Crystal	Symmetry	System	Method	Result	expt.
2H-YCuO2	-	-	DFT (PBEsol)	298.15 K entropy 100.12 J/(mol K)	-
ZrTe	P4/nmm	-	r2SCAN meta-GGA	298.15 K entropy 76.06 J/(mol K)	-
CaAg2Se2	P-3m1, trigonal	-	DFT (PBEsol)	298.15 K entropy 216.35 J/(mol K)	-
MgGe2	R-3m, rhombohedral	-	PET-OMAD-S (machine-learned potential)	298.15 K entropy 106.41 J/(mol K)	-
TiSiC2	P63mc, hexagonal	-	PET-OMAD-S (machine-learned potential)	298.15 K entropy 52.52 J/(mol K)	-
MoGeSi	I4mm, tetragonal	-	DFT (PBEsol)	298.15 K entropy 72.63 J/(mol K)	-
RbLaO2	R-3m, rhombohedral	-	DFT (PBEsol)	298.15 K entropy 126.04 J/(mol K)	-
HfSeH2	R3m, rhombohedral	-	PET-OMAD-S (machine-learned potential)	298.15 K entropy 66.40 J/(mol K)	-
SrN2	I4/mmm, tetragonal	-	r2SCAN meta-GGA	298.15 K entropy 71.85 J/(mol K)	-
CaScSe2	P4/mmm, tetragonal	-	DFT (PBEsol)	298.15 K entropy 135.80 J/(mol K)	-
Ti2S	P-3m1, trigonal	-	DFT (PBEsol)	298.15 K entropy 71.73 J/(mol K)	-
Bi2Pd	I4/mmm	-	DFT (PBEsol)	298.15 K entropy 161.10 J/(mol K)	-
BaAg2Se2	I4/mmm, tetragonal	-	PET-OMAD-S (machine-learned potential)	298.15 K entropy 242.70 J/(mol K)	-
Bi2O2Se	I4/mmm	at 5 GPa	DFT (PBEsol)	298.15 K entropy 159.60 J/(mol K)	Bi2O2Se (I4/mmm): standard entropy = 180 J/(mol K) (at 298 K, from decomposition pressures)
TaTe4	P4/mcc, tetragonal	-	DFT (PBEsol)	298.15 K entropy 218.95 J/(mol K)	-
YZrB4	P6/mmm, hexagonal	-	r2SCAN meta-GGA	298.15 K entropy 80.94 J/(mol K)	-
Ti2In	P63/mmc, hexagonal	-	DFT (PBEsol)	298.15 K entropy 100.53 J/(mol K)	-
rhombohedral BaTiO3	R3m	at 15 GPa	PET-OMAD-S (machine-learned potential)	298.15 K entropy 98.45 J/(mol K)	BaTiO3 (P4mm) at ambient pressure: standard entropy = 25.32 cal/(mol K) (298 K)
Ir	R-3m, rhombohedral	-	DFT (PBEsol)	298.15 K entropy 36.03 J/(mol K)	Ir (fcc, Fm-3m): standard entropy = 36.4 J/(mol K) (298 K)
ScSe	P-6m2, hexagonal	-	r2SCAN meta-GGA	298.15 K entropy 66.10 J/(mol K)	-
ordered CaSe0.5Te0.5	P-6m2, hexagonal	-	DFT (PBEsol)	298.15 K entropy 80.22 J/(mol K)	-
GeSi5	P3m1	-	PET-OMAD-S (machine-learned potential)	298.15 K entropy 133.44 J/(mol K)	-
rocksaline MgMoN2	-	at 12 GPa	r2SCAN meta-GGA	298.15 K entropy 44.68 J/(mol K)	-
B2PN	R3m, rhombohedral	-	r2SCAN meta-GGA	298.15 K entropy 30.892 J/(mol K)	-
InPO4	I41/amd, tetragonal	-	PET-OMAD-S (machine-learned potential)	298.15 K entropy 102.12 J/(mol K)	-
TiNiSi4	R-3m, rhombohedral	-	PET-OMAD-S (machine-learned potential)	298.15 K entropy 128.28 J/(mol K)	-
BaSr2S3	P-3m1, trigonal	-	r2SCAN meta-GGA	298.15 K entropy 214.68 J/(mol K)	-
Pb3SSe2	P-3m1	-	PET-OMAD-S (machine-learned potential)	298.15 K entropy 304.50 J/(mol K)	-
ordered GaP0.25As0.5Sb0.25	R3m, rhombohedral	-	DFT (PBEsol)	298.15 K entropy 65.58 J/(mol K)	-
wurtzite InP	-	-	r2SCAN meta-GGA	298.15 K entropy 63.54 J/(mol K)	InP (F-43m): standard entropy = 59.75 J/(mol K) (298 K)
TiRu2Ge	P4/mmm, tetragonal	-	PET-OMAD-S (machine-learned potential)	298.15 K entropy 110.64 J/(mol K)	-
AlRhF6	R-3, rhombohedral	-	DFT (PBEsol)	298.15 K entropy 148.48 J/(mol K); long-wavelength index of refraction (isotropic average) 1.719	-